Computed values

## Ca6HfS8 in Fm-3m, uniaxial strain ∥ [111]: -1.5%
DFT (r2SCAN) results
calculated band gap: 2.61 eV

## ordered In0.5Ga0.5Sb0.5As0.5 in Cm, 2 GPa
DFT (r2SCAN) results
calculated band gap: 0.00 eV

## BaFe2O14P4 in C2/c
hybrid DFT (HSE06) results
calculated band gap: 3.80 eV

## MnPt3O8 in R-3m
hybrid DFT (HSE06) results
calculated band gap: 2.56 eV

## ordered Ti0.75Zr0.25C in P-6m2
WC results
calculated band gap: 0.00 eV

## half-Heusler CuMgSb
hybrid DFT (HSE06) results
calculated band gap: 0.00 eV

## Ga2UBr8 in C2/m
hybrid DFT (HSE06) results
calculated band gap: 2.51 eV

## diamond (C)
r²SCAN+rVV10 results
calculated band gap: 4.34 eV
observed: band gap = 5.5 eV (diamond, 298 K)

## CoLiO7P2 in P1
hybrid DFT (HSE06) results
calculated band gap: 2.99 eV

## GaScZr in I4mm
HSE12 results
calculated band gap: 0.00 eV

## GeNiTi in F-43m, fixed TiNiSn cell
DFT-PBEsol results
calculated band gap: 0.54 eV

## orthorhombic Bi2O5Si in Cmc2_1, uniaxial strain ∥ [100]: -1%
hybrid DFT (HSE06) results
calculated band gap: 3.96 eV

## OSiSr3 in Imma, biaxially strained by +1% in the (100) plane, cell otherwise fixed
hybrid DFT (HSE06) results
calculated band gap: 0.64 eV
observed: unstrained OSiSr3 (Pnma): band gap = 0.84 eV (powder, diffuse reflectance)

## ilmenite-type MgO3Sn in R-3
r²SCANh results
calculated band gap: 4.48 eV
observed: MgO3Sn (phase not stated): optical gap = 3.38 eV (film, direct allowed, spray-deposited from 1:1 Mg:Sn solution, annealed at 500 C, Tauc plot)

## GeLi2S4Sr in I-42m
hybrid DFT (HSE06) results
calculated band gap: 3.24 eV
observed: band gap = 3.75 eV (powder, optical absorption edge)

## C8H24N6NiO4 in P-1
M08-SO results
calculated band gap: 7.45 eV

## double perovskite O6SbSr2Y, 8 GPa
DD-PBE0 results
calculated band gap: 6.98 eV

## Co in P6/mmm, (0001)-oriented surface, t_film = 3.2 Å
HISS results
calculated band gap: 0.00 eV
observed: bulk Co (P63/mmc): band gap = 0 eV (a metal, no gap)

## BaHf2O6Yb in Pmn2_1
hybrid DFT (HSE06) results
calculated band gap: 2.32 eV

## Ge2HfNb in R-3m
DFT-PBEsol results
calculated band gap: 0.00 eV

## ordered AgIn0.5Ga0.5TeSe in C2
hybrid DFT (HSE06) results
calculated band gap: 1.14 eV

## NaCuNi2F8 in Cmmm
hybrid DFT (HSE06) results
calculated band gap: 1.70 eV

## AsGaSZn in R3m
r²SCANh results
calculated band gap: 2.05 eV

## IrRh5V2 in I4/mmm
DFT-PBEsol results
calculated band gap: 0.00 eV

## LiNSSr2 in P4/mmm, fixed LiCa2NS cell
DFT (r2SCAN) results
calculated band gap: 0.00 eV

## C2H6Zn in P2_1/c, 0.5 GPa
HSE06+D3 results
calculated band gap: 5.55 eV

## Ti2V2O7 in P1, chemically disordered alloy
hybrid DFT (HSE06) results
calculated band gap: 2.03 eV

## FrTaN2 in I-42d
DFT (r2SCAN) results
calculated band gap: 2.51 eV

## K2NiF4-type F4MgRb2, uniaxial strain ∥ [100]: +1%
DFT (r2SCAN) results
calculated band gap: 7.28 eV

## ordered YSc0.5Ga0.5N2 in Cmmm, fixed Y2ScInN4 cell
LMBJ results
calculated band gap: 1.65 eV

## EuHgSn in P6_3mc
hybrid DFT (HSE06) results
calculated band gap: 0.00 eV

## CNbSe2Ta in P3m1
hybrid DFT (HSE06) results
calculated band gap: 0.00 eV